Simulation summary

- FeZrF7 (#70): PET-OMat, harmonic, at constant volume, on a structure that the potential relaxed and DFT didn't lattice specific heat C_v at 298 K (harmonic phonons, ML potential) 188.1 J/(mol K)
- LaGeTaO6 (P312): a learned potential, harmonic, at constant volume, on a structure that the potential relaxed and DFT didn't lattice specific heat C_v at 298 K (harmonic phonons, ML potential) 167.4 J/(mol K)
- YOsSi (#62): a learned potential, harmonic, at constant volume, without any electrons' part, on a structure that the potential relaxed and DFT didn't lattice specific heat C_v at 298 K (harmonic phonons, ML potential) 68.7 J/(mol K)
- GeP2S6 (#146): a learned potential, harmonic, at constant volume, without any electrons' part, on a structure that the potential relaxed and DFT didn't lattice specific heat C_v at 298 K (harmonic phonons, ML potential) 188.1 J/(mol K)
- Sc3RhB2 (#47): PET-OMat, harmonic, at constant volume, on a structure that the potential relaxed and DFT didn't lattice specific heat C_v at 298 K (harmonic phonons, ML potential) 120.0 J/(mol K)
- AgZnGaSe3 (#122): a learned potential, harmonic, at constant volume, without any electrons' part, on a structure that the potential relaxed and DFT didn't lattice specific heat C_v at 298 K (harmonic phonons, ML potential) 141.6 J/(mol K)
- Ba3Al2TiB2O10F2 (#38): a learned potential, harmonic, at constant volume, without any electrons' part, on a structure that the potential relaxed and DFT didn't lattice specific heat C_v at 298 K (harmonic phonons, ML potential) 356 J/(mol K)
- GeNb2O7 (#62): PET-MAD, harmonic, at constant volume, on a structure that the potential relaxed and DFT didn't lattice specific heat C_v at 298 K (harmonic phonons, ML potential) 185 J/(mol K)
- YZn12 (I4/mmm), element: Y: a learned potential, harmonic, at constant volume, without any electrons' part, on a structure that the potential relaxed and DFT didn't lattice specific heat C_v at 298 K (harmonic phonons, ML potential) 312 J/(mol K)
- Sc2C (#166): a learned potential, harmonic, at constant volume, on a structure that the potential relaxed and DFT didn't lattice specific heat C_v at 298 K (harmonic phonons, ML potential) 60.9 J/(mol K)
- Zr30BeIn4CBi18 (#157), element: C: a learned potential, harmonic, at constant volume, without any electrons' part, on a structure that the potential relaxed and DFT didn't lattice specific heat C_v at 298 K (harmonic phonons, ML potential) 1280 J/(mol K)
- Y2C (#166), element: C: a learned potential, harmonic, at constant volume, without any electrons' part, on a structure that the potential relaxed and DFT didn't lattice specific heat C_v at 298 K (harmonic phonons, ML potential) 66.0 J/(mol K)
- Gd2Mg2O5 (#164): PET-OMat, harmonic, at constant volume, on a structure that the potential relaxed and DFT didn't lattice specific heat C_v at 298 K (harmonic phonons, ML potential) 181.8 J/(mol K)
- BaLaNbO5 (#2): PET-MAD, harmonic, at constant volume, on a structure that the potential relaxed and DFT didn't lattice specific heat C_v at 298 K (harmonic phonons, ML potential) 164.8 J/(mol K)
- Y2ScN3 (#164): a learned potential, harmonic, at constant volume, on a structure that the potential relaxed and DFT didn't lattice specific heat C_v at 298 K (harmonic phonons, ML potential) 120.0 J/(mol K)
- Y2TiN2 (#139): PET-OMat, harmonic, at constant volume, on a structure that the potential relaxed and DFT didn't lattice specific heat C_v at 298 K (harmonic phonons, ML potential) 104.5 J/(mol K)
- La3Ga5SiO14 (#143): a learned potential, harmonic, at constant volume, without any electrons' part, on a structure that the potential relaxed and DFT didn't lattice specific heat C_v at 298 K (harmonic phonons, ML potential) 428 J/(mol K); vs measured: La3Ga5SiO14 (P321): heat capacity 457.9 J/(mol K) (single crystal, 300 K)
- CuGa2Si2 (#164): PET-MAD, harmonic, at constant volume, on a structure that the potential relaxed and DFT didn't lattice specific heat C_v at 298 K (harmonic phonons, ML potential) 111.5 J/(mol K)
- RuPoBr6 (#163): PET-MAD, harmonic, at constant volume, on a structure that the potential relaxed and DFT didn't lattice specific heat C_v at 298 K (harmonic phonons, ML potential) 193.6 J/(mol K)
- Na5Be2BF12 (#142), element: Na: a learned potential, harmonic, at constant volume, on a structure that the potential relaxed and DFT didn't lattice specific heat C_v at 298 K (harmonic phonons, ML potential) 382 J/(mol K)
- Rh2Sn6Ge (#164): PET-MAD, harmonic, at constant volume, on a structure that the potential relaxed and DFT didn't lattice specific heat C_v at 298 K (harmonic phonons, ML potential) 216.0 J/(mol K)
- Sn2BiF (#11): PET-MAD, harmonic, at constant volume, on a structure that the potential relaxed and DFT didn't lattice specific heat C_v at 298 K (harmonic phonons, ML potential) 96.0 J/(mol K)
- Hf2(CN2)N2 (#164): a learned potential, harmonic, at constant volume, without any electrons' part, on a structure that the potential relaxed and DFT didn't lattice specific heat C_v at 298 K (harmonic phonons, ML potential) 118.3 J/(mol K)
- Sr2YBiSe5 (#12): PET-MAD, harmonic, at constant volume, on a structure that the potential relaxed and DFT didn't lattice specific heat C_v at 298 K (harmonic phonons, ML potential) 217.8 J/(mol K)